Computed values

We ran N12 on C₄H₄TlI₃N₂ (#2) (+0.75% uniaxial strain along [010]) and found that its calculated smallest direct gap is 1.871 eV.
When Bi₃S₃O₂ (#139) (+3% uniaxial strain along [100]) is calculated with HSE06+D3(BJ), the calculated smallest direct gap is 0.516 eV, the energy relative to the unstrained cell is 5.855 meV/atom and the uniaxial stress, positive in tension is 3.164 GPa.
When orthorhombic-I ZrO₂ (+1.5% shear strain between [010] and [001]) is calculated with evGW@r2SCAN, the calculated smallest direct gap is 5.821 eV. In the lab, unstrained ZrO2 (monoclinic, P21/c) shows a smallest direct gap of 5.3 eV (electron energy loss spectroscopy).
When Sr2Cu2ZrSe5 (C2/m) (+3% uniaxial strain along [010]) is calculated with r2SCAN, the calculated smallest direct gap is 0.409 eV.
When Ba₃Pb₂SnS₆ (#5) is calculated with DD-r2SCANH, the calculated smallest direct gap is 2.902 eV.
We ran HSE06+D3 on LaFBr₂ (#194) (on the lattice of LaFI2) and found that its calculated smallest direct gap is 5.433 eV.
We ran HSE06 on LuBiC₃N₆ (#146) (+1% biaxial strain in the (0001) plane) and found that its calculated smallest direct gap is 4.066 eV, its energy relative to the unstrained cell is 0.605 meV/atom and its mean in-plane stress, positive in tension is 0.813 GPa.
When K₂Ga₂As₃ (#14) is calculated with HSE06, the calculated smallest direct gap is 1.830 eV and the hole mass (harmonic mean over directions) is 0.402 m_e.